[PBEsol] hexagonal magnesium diboride: lowest zone-center optical phonon frequency (negative if imaginary) = 339.3 cm-1, 300 K lattice-scattering resistivity in the basal plane = 6.035 μΩ·cm, c-axis ρ_e-ph at 300 K = 5.658 μΩ·cm, e-ph coupling constant = 0.606, electron mean free path λ (300 K) = 19.42 nm [experiment: resistivity = 8 μΩ cm (AlB2 type, 273 K), resistivity = 9.6 μΩ cm (polycrystal, 300 K), electron–phonon coupling constant = 0.89 (polycrystal, 87.7% dense, by McMillan's formula, McMillan formula with Tc = 39 K)]
[r2SCAN] VMoC (space group I-4m2, #119): lowest zone-center optical phonon frequency (negative if imaginary) = 141.9 cm-1
[EAM (force field)] Zr2Ag (space group I4/mmm, #139), +1.5% biaxial strain in the (001) plane, other dimensions held (remark: doubtful: it relaxed to a cell whose proportions differ from the given one's by over 8%): lowest zone-center optical phonon frequency (negative if imaginary) = 135.6 cm-1
[PBEsol] titanium monosilicide (TiSi) (space group Cmmm, #65), -3.6% uniaxial strain along [001]: lowest zone-center optical phonon frequency (negative if imaginary) = 153.0 cm-1
[PBEsol] Ba2NCl (space group R-3m, #166): lowest zone-center optical phonon frequency (negative if imaginary) = 67.16 cm-1
[PET-OMAD-S (machine-learned potential)] delafossite copper aluminum dioxide (space group R-3m, #166), +0.5% biaxial strain in the (0001) plane: lowest zone-center optical phonon frequency (negative if imaginary) = 142.9 cm-1, lattice thermal conductivity at 300 K, averaged over x, y and z = 43.90 W m-1 K-1, κ_lat ⊥ c at 300 K = 39.46 W m-1 K-1, κ_ph ∥ c at 300 K = 52.76 W m-1 K-1, mean phonon thermal conductivity κ_ph at 300 K, excluding phonon-isotope scattering = 44.44 W m-1 K-1 [experiment: unstrained CuAlO2 (delafossite, R-3m): thermal conductivity = 3.5 W/(m K) (298 K), thermal conductivity = 3.5 W/(m K) (298 K, bulk material)]
[PBEsol] ScAlN2 (space group R-3m, #166), +0.8% biaxial strain in the (0001) plane: lowest zone-center optical phonon frequency (negative if imaginary) = 213.4 cm-1, lattice thermal conductivity at 300 K, averaged over x, y and z = 22.99 W m-1 K-1, κ_lat ⊥ c at 300 K = 22.73 W m-1 K-1, κ_ph ∥ c at 300 K = 23.51 W m-1 K-1, mean phonon thermal conductivity κ_ph at 300 K, excluding phonon-isotope scattering = 22.99 W m-1 K-1
[PBEsol] Mo2AsB (space group P-6m2, #187): lowest zone-center optical phonon frequency (negative if imaginary) = 204.2 cm-1, 300 K lattice-scattering resistivity in the basal plane = 23.81 μΩ·cm, c-axis ρ_e-ph at 300 K = 17.14 μΩ·cm, e-ph coupling constant = 0.344, electron mean free path λ (300 K) = 7.454 nm
[r2SCAN] Cu3Au-type TiZn3: lowest zone-center optical phonon frequency (negative if imaginary) = 146.8 cm-1
[PBEsol] w-BN (space group P63mc), +1.5% uniaxial strain along [0001]: lowest zone-center optical phonon frequency (negative if imaginary) = 466.7 cm-1, average electronic part of the relative permittivity = 4.659 [experiment: unstrained BN (zincblende, F-43m): electronic permittivity = 4.46 (300 K)]
[PET-OMat-S (machine-learned potential)] cubic strontium difluoride, -2.4% biaxial strain in the (001) plane: lowest zone-center optical phonon frequency (negative if imaginary) = 215.5 cm-1, lattice thermal conductivity at 300 K, averaged over x, y and z = 8.889 W m-1 K-1, κ_lat ⊥ c at 300 K = 8.535 W m-1 K-1, κ_ph ∥ c at 300 K = 9.597 W m-1 K-1, mean phonon thermal conductivity κ_ph at 300 K, excluding phonon-isotope scattering = 8.902 W m-1 K-1 [experiment: unstrained SrF2 (Fm-3m): thermal conductivity = 8.07 W/(m K) (single crystal, 300 K), thermal conductivity = 8 W/(m K) (single crystal); unstrained SrF2 (cubic, Fm-3m): thermal conductivity = 8.3 W/(m K) (single crystal, 300 K)]
[PET-MAD-S 1.6 (machine-learned potential)] PtAg3 (space group Pmmm, #47): lowest zone-center optical phonon frequency (negative if imaginary) = 62.00 cm-1
[PET-OMAD-S (machine-learned potential)] HfWNbC3 (space group P3m1, #156): lowest zone-center optical phonon frequency (negative if imaginary) = 96.42 cm-1
[SevenNet-0 (machine-learned potential)] MgAuSn (space group P63mc, #186): lowest zone-center optical phonon frequency (negative if imaginary) = 36.09 cm-1
[PBEsol] vacancy-ordered double perovskite cesium hexaiodotellurate(IV), at 0.5 GPa: lowest zone-center optical phonon frequency (negative if imaginary) = 13.80 cm-1
[PBEsol] zinc blende ZnSe (space group F-43m, #216), -2% uniaxial strain along [001]: lowest zone-center optical phonon frequency (negative if imaginary) = 210.1 cm-1, lattice thermal conductivity at 300 K, averaged over x, y and z = 19.59 W m-1 K-1, κ_lat ⊥ c at 300 K = 19.72 W m-1 K-1, κ_ph ∥ c at 300 K = 19.34 W m-1 K-1, mean phonon thermal conductivity κ_ph at 300 K, excluding phonon-isotope scattering = 20.61 W m-1 K-1 [experiment: unstrained ZnSe (F-43m): thermal conductivity = 18 W/(m K) (300 K, CVD material), thermal conductivity = 13.3 W/(m K) (295 K); unstrained ZnSe (sphalerite, F-43m): thermal conductivity = 19 W/(m K)]
[PBEsol] cubic barium difluoride (space group Fm-3m, #225): lowest zone-center optical phonon frequency (negative if imaginary) = 183.5 cm-1, lattice thermal conductivity at 300 K, averaged over x, y and z = 6.606 W m-1 K-1, mean phonon thermal conductivity κ_ph at 300 K, excluding phonon-isotope scattering = 6.621 W m-1 K-1 [experiment: thermal conductivity = 0.11 W/(cm K), or 11 W/(m K) (fluorite, single crystal, 323 K)]
[PBEsol] LiScS2 (space group R-3m, #166), at 4 GPa: lowest zone-center optical phonon frequency (negative if imaginary) = 224.2 cm-1, lattice thermal conductivity at 300 K, averaged over x, y and z = 8.759 W m-1 K-1, κ_lat ⊥ c at 300 K = 10.92 W m-1 K-1, κ_ph ∥ c at 300 K = 4.445 W m-1 K-1, mean phonon thermal conductivity κ_ph at 300 K, excluding phonon-isotope scattering = 8.887 W m-1 K-1
[PBEsol] titanium (Ti) (space group P6/mmm, #191), -0.5% biaxial strain in the (0001) plane: lowest zone-center optical phonon frequency (negative if imaginary) = 136.2 cm-1, 300 K lattice-scattering resistivity in the basal plane = 47.10 μΩ·cm, c-axis ρ_e-ph at 300 K = 47.82 μΩ·cm, e-ph coupling constant = 0.483, electron mean free path λ (300 K) = 3.224 nm [experiment: unstrained Ti (P63/mmc): electron–phonon coupling constant = 0.38 (by McMillan's formula, from Tc and Debye temperature, mu* = 0.13); unstrained Ti (hcp (α), P63/mmc): resistivity = 46.9 μΩ cm (single crystal, in the basal plane, 300 K); unstrained Ti (hexagonal, P63/mmc): resistivity = 48 μΩ cm (single crystal, along c, 298 K)]
[PET-MAD-S 1.6 (machine-learned potential)] antifluorite Mg2Sn (space group Fm-3m), +1.5% biaxial strain in the (001) plane: lowest zone-center optical phonon frequency (negative if imaginary) = 179.6 cm-1
[LDA] Heusler YCu2In: lowest zone-center optical phonon frequency (negative if imaginary) = 112.0 cm-1
[LDA] TlYS2 (space group R-3m), on the lattice of KYS2: lowest zone-center optical phonon frequency (negative if imaginary) = 57.31 cm-1
[PBE+D3(BJ)] β-Sn (space group I41/amd), at 3 GPa: lowest zone-center optical phonon frequency (negative if imaginary) = 45.34 cm-1
[PET-OMat-S (machine-learned potential)] TiTaC (space group P3m1, #156): lowest zone-center optical phonon frequency (negative if imaginary) = 189.8 cm-1